According to r2SCAN+U, BaFe12O19 (space group P63/mmc) has a maximum atomic magnetic moment μ_max of 3.96 Bohr magnetons, a saturation magnetisation μ_0M_s of 0.66 T and a FM stabilisation energy against the most favourable competing order of -231 meV per magnetic atom. Experiment gives it an ordered moment of 4.27 μB (single crystal, for Fe, 4 K, single-crystal neutron diffraction) and a saturation magnetisation of 0.478 T (M-type hexaferrite, 298 K).